Calculated properties

According to r²SCAN+U+rVV10, KCaMnCl$_5$ (No. 15) has a cell volume per atom of 28.9 Å3/atom. At the PBEsol level, Rh$_3$In (No. 194) shows a cell volume per atom of 15.0 Å3/atom. According to r²SCAN+rVV10, Ba$_2$InTaS$_6$ (No. 14) has a cell volume per atom of 24.2 Å3/atom. According to r²SCAN+SOC, monoclinic LaScTa2O8 (C2, No. 5) (-1% biaxial strain parallel to (100)) has a cell volume per atom of 12.3 Å3/atom. According to r²SCAN+rVV10, C$_6$H$_{11}$BrO$_2$ (No. 14) has a cell volume per atom of 9.1 Å3/atom. In the lab, it shows a volume of 9.80 Å³/atom (200 K, diffraction). At the HSE06 level, AgAuGa$_2$Se$_4$ (No. 82) (uniaxial strain ε = +1.5% along [100]) shows a cell volume per atom of 24.9 Å3/atom. At the PBEsol level, Ca$_3$AlN$_3$ (No. 123) shows a cell volume per atom of 15.8 Å3/atom. According to r²SCAN+rVV10, KY$_3$Ag$_2$Se$_6$ (No. 12) has a cell volume per atom of 25.7 Å3/atom.